Computed values

r2SCAN+U predicts that perovskite Mn$_{2}$FeSbO$_{6}$ (at a temperature of 300 K) has a lattice thermal conductivity (k$_{L}$) of 3.3 W m⁻¹ K⁻¹, a lattice thermal conductivity κ$_{pure}$ of isotopically pure material of 3.3 W m⁻¹ K⁻¹, a lattice thermal conductivity including grain-boundary scattering (100 nm grains) of 2.7 W m⁻¹ K⁻¹, a lattice contribution to the thermal diffusivity of 1.1 mm²/s, a heat capacity at constant volume (C$_{v}$) of 3.01 MJ/(m³ K) and an anharmonic linewidth/frequency (heat-capacity-weighted, %) of 3.2. r2SCAN+rVV10 predicts that monoclinic magnesium metagermanate [P2$_{1}$/m, No. 11] (at a temperature of 300 K) has a lattice thermal conductivity (k$_{L}$) of 20 W m⁻¹ K⁻¹, a lattice thermal conductivity κ$_{pure}$ of isotopically pure material of 21 W m⁻¹ K⁻¹, a lattice thermal conductivity including grain-boundary scattering (100 nm grains) of 13 W m⁻¹ K⁻¹, a lattice contribution to the thermal diffusivity of 8.0 mm²/s, a heat capacity at constant volume (C$_{v}$) of 2.47 MJ/(m³ K) and an anharmonic linewidth/frequency (heat-capacity-weighted, %) of 1.2. r2SCAN+rVV10 gives Ga3AsTeSe2 [Cm] (at 600 K) a lattice thermal conductivity (k$_{L}$) of 3.1 W m⁻¹ K⁻¹, a lattice thermal conductivity κ$_{pure}$ of isotopically pure material of 3.1 W m⁻¹ K⁻¹, a lattice thermal conductivity including grain-boundary scattering (100 nm grains) of 2.2 W m⁻¹ K⁻¹, a lattice contribution to the thermal diffusivity of 1.9 mm²/s, a heat capacity at constant volume (C$_{v}$) of 1.60 MJ/(m³ K) and an anharmonic linewidth/frequency (heat-capacity-weighted, %) of 2.2. r2SCAN gives Ba2CaSi4B2O14 [I-42m] (at 300 K) an a-axis lattice thermal conductivity of 1.9 W m⁻¹ K⁻¹ and a lattice contribution to the b-axis thermal conductivity of 1.9 W m⁻¹ K⁻¹. r2SCAN gives hexagonal BaGa$_{4}$O$_{7}$ [P6$_{3}$/m, No. 176] (at a temperature of 300 K) an a-axis lattice thermal conductivity of 5.9 W m⁻¹ K⁻¹, a lattice contribution to the b-axis thermal conductivity of 5.9 W m⁻¹ K⁻¹ and a κ$_{L}$ along c of 5.6 W m⁻¹ K⁻¹. r2SCAN+rVV10 gives monoclinic FeTaTe$_{3}$ [P2$_{1}$/m, No. 11] (at a temperature of 300 K) a lattice thermal conductivity (k$_{L}$) of 4.4 W m⁻¹ K⁻¹, a lattice thermal conductivity κ$_{pure}$ of isotopically pure material of 4.4 W m⁻¹ K⁻¹, a lattice thermal conductivity including grain-boundary scattering (100 nm grains) of 2.7 W m⁻¹ K⁻¹, a lattice contribution to the thermal diffusivity of 2.9 mm²/s, a heat capacity at constant volume (C$_{v}$) of 1.49 MJ/(m³ K) and an anharmonic linewidth/frequency (heat-capacity-weighted, %) of 1.1. r2SCAN gives trigonal SrRuVO$_{6}$ [P3, No. 143] (at a temperature of 300 K) an a-axis lattice thermal conductivity of 5.1 W m⁻¹ K⁻¹, a lattice contribution to the b-axis thermal conductivity of 5.1 W m⁻¹ K⁻¹ and a κ$_{L}$ along c of 3.2 W m⁻¹ K⁻¹. r2SCAN+rVV10 predicts that tetragonal ordered Hg$_{0.5}$Cd$_{0.5}$S [P-4m2, No. 115] (at a temperature of 300 K) has a lattice thermal conductivity (k$_{L}$) of 1.0 W m⁻¹ K⁻¹, a lattice thermal conductivity κ$_{pure}$ of isotopically pure material of 1.1 W m⁻¹ K⁻¹, a lattice thermal conductivity including grain-boundary scattering (100 nm grains) of 0.94 W m⁻¹ K⁻¹, a lattice contribution to the thermal diffusivity of 0.68 mm²/s, a heat capacity at constant volume (C$_{v}$) of 1.53 MJ/(m³ K) and an anharmonic linewidth/frequency (heat-capacity-weighted, %) of 5.3. r2SCAN+rVV10 gives orthorhombic Ba$_{2}$ZnAs$_{2}$ [Cmc2$_{1}$, No. 36] (at a temperature of 600 K) an a-axis lattice thermal conductivity of 1.4 W m⁻¹ K⁻¹, a lattice contribution to the b-axis thermal conductivity of 0.50 W m⁻¹ K⁻¹ and a κ$_{L}$ along c of 0.62 W m⁻¹ K⁻¹. r2SCAN predicts that rhombohedral Sr$_{6}$CdZr(BO$_{3}$)$_{6}$ [R-3, No. 148] (at a temperature of 300 K) has an a-axis lattice thermal conductivity of 1.4 W m⁻¹ K⁻¹, a lattice contribution to the b-axis thermal conductivity of 1.4 W m⁻¹ K⁻¹ and a κ$_{L}$ along c of 1.6 W m⁻¹ K⁻¹. r2SCAN predicts that tetragonal PdO [P42/mmc] (at 300 K) has a lattice thermal conductivity (k$_{L}$) of 83 W m⁻¹ K⁻¹, a lattice thermal conductivity κ$_{pure}$ of isotopically pure material of 99 W m⁻¹ K⁻¹, a lattice thermal conductivity including grain-boundary scattering (100 nm grains) of 37 W m⁻¹ K⁻¹, a lattice contribution to the thermal diffusivity of 32 mm²/s, a heat capacity at constant volume (C$_{v}$) of 2.55 MJ/(m³ K) and an anharmonic linewidth/frequency (heat-capacity-weighted, %) of 0.32. r2SCAN gives Al2O3 [Pbcn] (at 600 K) an a-axis lattice thermal conductivity of 9.2 W m⁻¹ K⁻¹, a lattice contribution to the b-axis thermal conductivity of 11 W m⁻¹ K⁻¹ and a κ$_{L}$ along c of 9.4 W m⁻¹ K⁻¹. r2SCAN predicts that BaRuSbO6 [P312] (at 300 K) has a lattice thermal conductivity (k$_{L}$) of 6.4 W m⁻¹ K⁻¹, a lattice thermal conductivity κ$_{pure}$ of isotopically pure material of 6.5 W m⁻¹ K⁻¹, a lattice thermal conductivity including grain-boundary scattering (100 nm grains) of 4.8 W m⁻¹ K⁻¹, a lattice contribution to the thermal diffusivity of 3.2 mm²/s, a heat capacity at constant volume (C$_{v}$) of 2.03 MJ/(m³ K) and an anharmonic linewidth/frequency (heat-capacity-weighted, %) of 1.1. r2SCAN+rVV10 predicts that orthorhombic BaY$_{2}$S$_{4}$ [Pnma, No. 62] (at a temperature of 600 K) has a lattice thermal conductivity (k$_{L}$) of 1.8 W m⁻¹ K⁻¹, a lattice thermal conductivity κ$_{pure}$ of isotopically pure material of 1.8 W m⁻¹ K⁻¹, a lattice thermal conductivity including grain-boundary scattering (100 nm grains) of 1.4 W m⁻¹ K⁻¹, a lattice contribution to the thermal diffusivity of 1.1 mm²/s, a heat capacity at constant volume (C$_{v}$) of 1.59 MJ/(m³ K) and an anharmonic linewidth/frequency (heat-capacity-weighted, %) of 3.3. r2SCAN gives K3Ta3O6(BO3)2 [P-62m] (at 300 K) an a-axis lattice thermal conductivity of 1.3 W m⁻¹ K⁻¹, a lattice contribution to the b-axis thermal conductivity of 1.3 W m⁻¹ K⁻¹ and a κ$_{L}$ along c of 4.2 W m⁻¹ K⁻¹. r2SCAN predicts that orthorhombic YCuO$_{3}$ [Pnma, No. 62] (at a temperature of 600 K) has a lattice thermal conductivity (k$_{L}$) of 4.6 W m⁻¹ K⁻¹, a lattice thermal conductivity κ$_{pure}$ of isotopically pure material of 4.7 W m⁻¹ K⁻¹, a lattice thermal conductivity including grain-boundary scattering (100 nm grains) of 3.8 W m⁻¹ K⁻¹, a lattice contribution to the thermal diffusivity of 1.3 mm²/s, a heat capacity at constant volume (C$_{v}$) of 3.44 MJ/(m³ K) and an anharmonic linewidth/frequency (heat-capacity-weighted, %) of 2.9. r2SCAN gives KZn4SbO7 [P63mc] (at T = 600 K) an a-axis lattice thermal conductivity of 2.4 W m⁻¹ K⁻¹, a lattice contribution to the b-axis thermal conductivity of 2.4 W m⁻¹ K⁻¹ and a κ$_{L}$ along c of 2.2 W m⁻¹ K⁻¹. r2SCAN predicts that orthorhombic CdPt$_{3}$O$_{6}$ [Cmmm, No. 65] (at a temperature of 600 K) has an a-axis lattice thermal conductivity of 17 W m⁻¹ K⁻¹, a lattice contribution to the b-axis thermal conductivity of 15 W m⁻¹ K⁻¹ and a κ$_{L}$ along c of 22 W m⁻¹ K⁻¹. r2SCAN+U predicts that Mn4SiO7 [P63] (at 600 K) has a lattice thermal conductivity (k$_{L}$) of 2.4 W m⁻¹ K⁻¹, a lattice thermal conductivity κ$_{pure}$ of isotopically pure material of 2.4 W m⁻¹ K⁻¹, a lattice thermal conductivity including grain-boundary scattering (100 nm grains) of 2.1 W m⁻¹ K⁻¹, a lattice contribution to the thermal diffusivity of 0.71 mm²/s, a heat capacity at constant volume (C$_{v}$) of 3.35 MJ/(m³ K) and an anharmonic linewidth/frequency (heat-capacity-weighted, %) of 5.7. r2SCAN predicts that monoclinic KYW (at a temperature of 300 K) has an a-axis lattice thermal conductivity of 2.3 W m⁻¹ K⁻¹, a lattice contribution to the b-axis thermal conductivity of 2.1 W m⁻¹ K⁻¹ and a κ$_{L}$ along c of 3.2 W m⁻¹ K⁻¹. As measured, KYW2O8 (C2/c) has a thermal conductivity of 3.3 W/(m K) (295 K). r2SCAN+rVV10 gives GeSeS [P21/c] (at 300 K) an a-axis lattice thermal conductivity of 1.2 W m⁻¹ K⁻¹, a lattice contribution to the b-axis thermal conductivity of 2.3 W m⁻¹ K⁻¹ and a κ$_{L}$ along c of 4.1 W m⁻¹ K⁻¹. r2SCAN gives perrierite-type Sr$_{4}$Ti$_{5}$Si$_{4}$O$_{22}$ [C2/m, No. 12] (at a temperature of 300 K) a lattice thermal conductivity (k$_{L}$) of 4.1 W m⁻¹ K⁻¹, a lattice thermal conductivity κ$_{pure}$ of isotopically pure material of 4.1 W m⁻¹ K⁻¹, a lattice thermal conductivity including grain-boundary scattering (100 nm grains) of 3.2 W m⁻¹ K⁻¹, a lattice contribution to the thermal diffusivity of 1.7 mm²/s, a heat capacity at constant volume (C$_{v}$) of 2.42 MJ/(m³ K) and an anharmonic linewidth/frequency (heat-capacity-weighted, %) of 2.5. r2SCAN+rVV10 predicts that BaS3 [P21212] (at 300 K) has a lattice thermal conductivity (k$_{L}$) of 0.97 W m⁻¹ K⁻¹, a lattice thermal conductivity κ$_{pure}$ of isotopically pure material of 0.97 W m⁻¹ K⁻¹, a lattice thermal conductivity including grain-boundary scattering (100 nm grains) of 0.79 W m⁻¹ K⁻¹, a lattice contribution to the thermal diffusivity of 0.68 mm²/s, a heat capacity at constant volume (C$_{v}$) of 1.43 MJ/(m³ K) and an anharmonic linewidth/frequency (heat-capacity-weighted, %) of 5.2. r2SCAN+rVV10 predicts that monoclinic ordered Mg$_{0.5}$Hg$_{0.5}$Se [Cm, No. 8] (at a temperature of 300 K) has an a-axis lattice thermal conductivity of 0.60 W m⁻¹ K⁻¹, a lattice contribution to the b-axis thermal conductivity of 1.1 W m⁻¹ K⁻¹ and a κ$_{L}$ along c of 0.61 W m⁻¹ K⁻¹.